DFT results

crystal & space group & case & method & remark & result & experimental value \\
\hline
As- or P-site O at the In$_{0.5}$Al$_{0.5}$As-on-InP(001) interface & - & impurity sheet density 1.43×10¹⁴ cm⁻² & DFT (r2SCAN) & - & segregation energy (from the interior of InP) -0.31 eV; segregation energy (from the interior of In0.5Al0.5As) 0.46 eV; partition energy (inside In0.5Al0.5As less inside InP) -0.76 eV & - \\
CaAgSeI & R-3m & - & r2SCAN+rVV10 & - & field gradient Vzz (Se) 3.76 ×10²¹ V/m²; field gradient's asymmetry (Se) 0.00; field gradient Vzz (I) 1.73 ×10²¹ V/m²; field gradient's asymmetry (I) 0.00; quadrupole coupling size (I) 28.8 MHz; highest NQR line (I) 8.64 MHz & - \\
Er2MgSe4 & Fd-3m & interstitial Se & hybrid DFT (HSE06) & 4f levels left out & transition level above valence band (+2/+1) 0.03 eV; transition level below conduction band (+2/+1) 2.16 eV; transition level above valence band (+1/0) 0.35 eV; transition level below conduction band (+1/0) 1.83 eV & - \\
CaCr$_2$P$_4$O$_{14}$ & P1, #1 & - & r2SCAN+U & - & net magnetic moment 0.00 μB/atom & - \\
Cu$_2$TiSc$_3$ & P4mm, #99 & - & DFT (r2SCAN) & - & resistivity times mean free path along worst axis 55.4 ×10⁻¹⁶ Ω m²; spin polarisation of current -25 % & - \\
AuCaB & P$\bar{6}$m2, #187 & - & hybrid DFT (HSE06) & doubtful: it includes the strain energy of another functional's geometry & formation energy -0.01 eV/atom & - \\
NbFe4Si2 & P42/mnm & - & r2SCAN + spin-orbit coupling & - & orbital moments (spins along a, Nb) -0.004 μB & - \\
Ni$_7$Ge$_4$ & Imm2, #44 & - & DFT (r2SCAN) & - & shear modulus 60.2 GPa; Young's modulus 163 GPa; Poisson ratio 0.35; density 8.80 g/cm³; hydrostatic bulk modulus 178 GPa; universal anisotropy index 0.50 & - \\
Heusler InZrAu$_2$(100) slab & Fm$\bar{3}$m, #225 & terminated by ZrIn over 2 Au & DFT (r2SCAN) & - & work function 3.80 eV & - \\
Al$_3$Pd$_2$Ca(10$\bar{1}$0) slab & P6/mmm, #191 & terminated by a half-occupied layer of Al over Pd & DFT (r2SCAN) & - & surface energy 1.37 J/m2 & - \\
FeB-type LaSi & Pnma & - & DFT (r2SCAN) & - & zero point swelling 0.41 % of volume; volume at 300 K 26.17 Å³/atom; density at 300 K 5.30 g/cm³; static bulk modulus 70 GPa; bulk modulus at 0 K 69 GPa; bulk modulus at 300 K 68 GPa & volume = 25.16 Å³/atom (diffraction), density = 5.386 g/cm³ (orthorhombic, X-ray density) \\
In$_5$YLa$_4$(110) slab & P4/mmm, #123 & 8.1 Å thick film & r2SCAN+D3(BJ)+SOC & doubtful: the cell's symmetry or starting geometry may have kept it from a lower structure & density of states within about 0.2 eV of the Fermi level 1.253 states/eV per atom & - \\
Pt$_2$MoV & Cmmm, #65 & - & r2SCAN + spin-orbit coupling & - & orbital moments (spins along a, V) 0.015 μB; orbital moments (spins along a, Mo) -0.005 μB; orbital moments (spins along c, V) -0.002 μB & - \\
Ni$_4$TiGe & C2/m, #12 & - & DFT (r2SCAN) & - & states at the Fermi level per eV per atom of its element (Ti 3d) 0.70; states at the Fermi level per eV per atom of its element (Ni 3d) 0.48; states at the Fermi level per eV per atom of its element (Ge 4s) 0.030; states at the Fermi level per eV per atom of its element (Ge 4p) 0.29 & - \\
KGe3As3 & Pnma & - & r2SCAN+rVV10 & - & energy above hull 13 meV/atom; cohesive energy 3.43 eV/atom; density 4.51 g/cm³ & - \\
Mg$_2$Rb$_3$Br$_2$Cl$_5$ & I4/mmm, #139 & - & r2SCAN+rVV10 & - & field gradient Vzz (Mg) -0.092 ×10²¹ V/m²; field gradient's asymmetry (Mg) 0.00; quadrupole coupling size (Mg) 0.443 MHz; highest NQR line (Mg) 0.133 MHz; field gradient Vzz (Br) 9.54 ×10²¹ V/m²; field gradient's asymmetry (Br) 0.00 & - \\
MnPtNi$_2$ & P4/mmm, #123 & - & hybrid DFT (HSE06) & - & lowest optical phonon at the zone centre (negative if imaginary) 144.3 cm⁻¹ & - \\
AlPd$_6$Hf & P4/mmm, #123 & - & DFT (r2SCAN) & - & nearest neighbours (Pd–Al) 2.74 Å; nearest neighbours (Pd–Pd) 2.74 Å; nearest neighbours (Hf–Pd) 2.79 Å & - \\
C$_{24}$H$_{26}$Cd$_2$N$_4$O$_{10}$ & P$\bar{1}$, #2 & - & r2SCAN+rVV10 shifted to the HSE06 gap & - & refractive index at 589 nm (at 42° from c) 1.56; refractive index at 589 nm (at 38° from a) 1.84; refractive index at 589 nm (at 21° from b) 1.95 & - \\
K4Tl3Br8 & C2/m & - & r2SCAN+rVV10 & - & magnetisation 0.005 T; spin polarisation at Fermi level -34 % & - \\
hexagonal GaN(10$\bar{1}$0) with a BaCO$_3$(001) overlayer & - & - & r2SCAN+rVV10 with HSE06 band edges & - & valence offset (film less substrate) -1.35 eV; conduction offset (film less substrate) 1.71 eV & - \\
V$_2$MgS$_6$ & C2/m, #12 & +3% (001) biaxial strain, out-of-plane dimension fixed & DFT (r2SCAN) & - & lowest optical phonon at the zone centre (negative if imaginary) 76.86 cm⁻¹ & - \\
MnSbSe4 & C2/m & - & r2SCAN+rVV10 & - & elastic constant (C44) 39.4 GPa; elastic constant (C55) 12.9 GPa; elastic constant (C66) 8.6 GPa; elastic constant (C15) -1.0 GPa; elastic constant (C25) -0.2 GPa; elastic constant (C35) -13.3 GPa & - \\
ZnMo$_2$C & R$\bar{3}$m, #166 & - & SevenNet-0 (machine-learned potential) & - & lowest optical phonon at the zone centre (negative if imaginary) 74.64 cm⁻¹ & - \\
AlCo$_2$YC & Cmcm, #63 & - & DFT (r2SCAN) & - & states at the Fermi level per eV per atom of its element (Y 4d) 0.39; states at the Fermi level per eV per atom of its element (Co 3d) 0.75; states at the Fermi level per eV per atom of its element (Al 3p) 0.22; states at the Fermi level per eV per atom of its element (C 2p) 0.25 & - \\
RhSbO$_4$ & I4$_1$md, #109 & conduction electrons & HSE06 + spin-orbit coupling & - & Seebeck coefficient at 900 K (doping 1e+18 per cm³) -532 μV/K; Seebeck coefficient at 900 K (doping 1e+19 per cm³) -335 μV/K; Seebeck coefficient at 900 K (doping 1e+20 per cm³) -155 μV/K & - \\
Ba$_4$SbS$_2$ & Cmcm, #63 & - & r2SCAN+rVV10 & - & electrons outside the atoms per formula unit 0.18 & - \\
InGaZnO4 & P2/m & Al on Zn's site next to Si on Ga's site, an ordered alloy & hybrid DFT (HSE06) & - & binding energy (positive if they attract) (Fermi level at the valence band's top) -0.24 eV; binding energy (positive if they attract) (Fermi level at mid-gap) -0.24 eV; binding energy (positive if they attract) (Fermi level at the conduction band's bottom) -0.24 eV; binding energy (positive if they attract) (between neutral defects) -0.24 eV & - \\
Ir$_3$Co & I4/mmm, #139 & - & DFT (r2SCAN) & - & mean Bader basin volume (Co) 9.3 Å³; mean Bader basin volume (Ir) 15.0 Å³ & - \\
NiTe$_2$ (nickel ditelluride) & Pa$\bar{3}$, #205 & - & DFT (r2SCAN) & - & bulk modulus 50 GPa & NiTe2 (P-3m1): bulk modulus = 53.3 GPa (synchrotron powder XRD at room temperature) \\
K$_8$Sb$_2$Po & Immm, #71 & - & r2SCAN+rVV10 & - & distance to the next valence band 0.00 eV & - \\
rutile (titanium dioxide) & - & substitutional H impurity at the O site & hybrid DFT (HSE06) & further charges may be stable & transition level above valence band (+1/0) 3.06 eV; transition level below conduction band (+1/0) 0.34 eV & TiO2 (phase not stated): defect level below the conduction band = 20 meV (for H, shallow donor) \\